First-principles data

Formula; Space group; System; Functional; Remark; Result; measured
ferric selenite (Fe2(SeO3)3); #176; -; r2SCAN+D4; -; V/N 13.9 A^3/atom; volume 14.04 Å³/atom (293 K, diffraction)
SrGa2Si2; #139; -; r²SCAN; -; N(EF) 0.30 per eV per atom; -
Sc3P; #62; -; r²SCAN; -; "lattice parameter along the a axis 6.786 Å; unit-cell parameter b 8.439 Å; lattice parameter c 5.767 Å"; -
Sc2NiRh; #123; -; r²SCAN; -; "CIE L* 68; a* 11; b* 9; metric chroma C*ab 15"; -
Cmcm HfSi2(001) on P4/mmm NbRu(101); -; -; r2SCAN+rVV10; -; "work of separation 3.99 J/m2; shortest nearest-neighbour distance across the interface 2.36 Å; contact potential difference Φ(HfSi2) − Φ(NbRu) 0.00 eV"; -
Bi5Cu2O12; #12; -; r²SCAN; -; "maximum local magnetic moment 1.00 μ_B; volume magnetization μ0M 0.23 T; modulus of the electron spin polarization P(EF) 86 %; magnetic energy difference ΔE = E_other − EFM (lowest-energy other order) 11 meV per magnetic atom"; -
ordered Hg0.5Cd0.5Te; #8; -; r2SCAN+rVV10 and r2SCAN; signs depend on the cell's orientation; "piezo coefficient d31 0.9 pC/N; piezo coefficient d32 -2.5 pC/N; piezo coefficient d33 1.6 pC/N; piezo coefficient d35 -2.2 pC/N"; -
NiMnFeS3; #11; -; r2SCAN+rVV10; -; "n(S 3p) per atom summed over filled states 4.7; sulfur 3p band centre (filled states only, Fermi level at zero) -4.34 eV"; -
Y3NiRh; #11; -; r²SCAN; -; "n(Y 4d) per atom summed over filled states 2.0; yttrium 4d band centre (filled states only, Fermi level at zero) -2.00 eV; n(Ni 3d) per atom summed over filled states 8.9; nickel 3d band centre (filled states only, Fermi level at zero) -2.01 eV; n(Rh 4d) per atom summed over filled states 8.4; rhodium 4d band centre (filled states only, Fermi level at zero) -2.61 eV"; -
Y2CSe; #166; at 600 K; r²SCAN; -; "third-order force as a percentage of the second-order force for classical thermal displacements 18; percent 4-phonon contribution to τ⁻¹ of heat-carrying phonons 13; coherence contribution to lattice thermal conductivity in percent 5"; -
gallium arsenide (GaAs); -; -; r²SCAN; -; highest longitudinal-optic (LO) polar mode frequency 287 cm-1; zone-centre LO phonon 291 cm⁻¹ (zincblende, 298 K, infrared reflectivity)
Mn2AuN; P63/mmc; -; r²SCAN; -; "n(Mn 3d) per atom summed over filled states 5.4; manganese 3d band centre (filled states only, Fermi level at zero) -3.48 eV; n(Au 5d) per atom summed over filled states 9.7; gold 5d band centre (filled states only, Fermi level at zero) -4.93 eV; n(N 2p) per atom summed over filled states 4.5; nitrogen 2p band centre (filled states only, Fermi level at zero) -5.27 eV"; -
Cd6ZrO8; #225; -; vdW-DF2; -; V/N 15.3 A^3/atom; -
ZrV2N; #129; -; GGA-PBEsol; -; "average DOS within approximately ±0.2 eV of the Fermi level 0.795 states/eV per atom; shear modulus (VRH average) 73.14 GPa; VRH-averaged elastic modulus E 197.6 GPa; C11 360.9 GPa; C12 194.6 GPa; C13 127.5 GPa"; -
Y4FeGa12; Im-3m; -; r²SCAN; -; "interband contribution to ε2 at 0.5 eV 99; interband contribution to ε2 at 0.75 eV 56; interband contribution to ε2 at 1 eV 52; interband contribution to ε2 at 1.25 eV 42; interband contribution to ε2 at 1.5 eV 36; interband contribution to ε2 at 2 eV 27"; -
ordered Mg0.5Zn0.5Te; #31; negative charge carriers (e⁻); r2SCAN + SOC; -; "S at carrier concentration 1e+18 cm⁻³ and T = 600 K -361 μV K⁻¹; S at carrier concentration 1e+19 cm⁻³ and T = 600 K -181 μV K⁻¹; S at carrier concentration 1e+20 cm⁻³ and T = 600 K -110 μV K⁻¹"; -
ZnCr2(SeO3)4; #7; -; r2SCAN+U; -; "electron effective mass along an axis tilted 9 degrees from [10−1] 1.1 m_e; electron effective mass along the b axis 1.6 m_e; electron effective mass along an axis tilted 8 degrees from [101] 2.6 m_e"; -
K2NaBi; #194; -3% biaxial strain in the (0001) plane, other dimensions held; HSE; -; theoretical band gap 0.45 eV; -
Al4P3N; #160; -; PET-MAD-S 1.6 (machine-learned potential); -; "shear modulus (VRH average) 50.93 GPa; VRH-averaged elastic modulus E 129.9 GPa; C11 157.6 GPa; C12 69.20 GPa; C13 48.78 GPa; C33 223.5 GPa"; -
CaV4O9; #85; -; r2SCAN+U; -; E_form -2.66 eV atom⁻¹; -
IrCo3Ag; #160; -; mBEEF; -; "average DOS within approximately ±0.2 eV of the Fermi level 0.845 states/eV per atom; near-EF spin polarization -55.46 %; maximum site-projected spin moment 1.992 μ_B"; -
breyite (CaSiO3); P-1; -; r²SCAN; -; "centre of the most intense infrared absorption band 958 cm-1; intensity of the strongest infrared line 386 km/mol; sum of infrared (IR) band intensities 3216 km/mol; highest longitudinal-optic (LO) polar mode frequency 1103 cm-1"; -
palladium iodate (Pd(IO3)2); #61; -; HSE; -; "theoretical smallest direct band-gap energy Eg,dir 3.02 eV; theoretical SOC-corrected band gap 2.82 eV; theoretical min. direct gap (incl. SOC) 2.98 eV"; -
NiPdGe; #189; -; r²SCAN; -; "real part of the relative permittivity at 633 nm -0.93; imaginary part of the dielectric function at 633 nm 20"; -
Hf3Ru4Ga; R-3m; -; r²SCAN; -; "modulus of rigidity 96.5 GPa; Young's modulus E 251 GPa; Poisson ratio (ν) 0.30; mass density 13.1 g cm⁻³; K 212 GPa; universal elastic anisotropy index 0.09"; -
Cs4Ni3O6; #2; -; r2SCAN+U; -; me* 23.00 m_e; -
Sr4Au3Sb; #139; -2% biaxial strain in the (001) plane; r²SCAN; -; "average DOS within approximately ±0.2 eV of the Fermi level 0.541 states/eV per atom; strain energy 5.753 meV/atom; direction-averaged in-plane stress σip (positive for tension) -1.617 GPa"; -
VW3B4; #25; -; r²SCAN; -; "mean V Bader volume 8.6 Å³; mean W Bader volume 13.0 Å³; mean B Bader volume 8.2 Å³"; -
NiMn3(PO4)4; #6; -; r2SCAN+U; -; bulk modulus B 66 GPa; -
Hf3Zr2TaN6; #156; -; vdW-DF3-opt2; -; average DOS within approximately ±0.4 eV of the Fermi level 0.285 states/eV per atom; -
Tl3SbBr6; #14; -; r2SCAN+rVV10; -; "zz component of the Sb electric-field-gradient tensor in its principal axis system -0.70 ×10²¹ V/m²; Sb quadrupolar asymmetry parameter ηQ 0.52; absolute value of the nuclear quadrupole coupling constant of antimony 9.16 MHz; highest NQR transition frequency for Sb 2.62 MHz"; -
Ca2Pt6B; #225; -; r²SCAN; -; "CIE L* 81; a* 4; b* 3; metric chroma C*ab 5"; -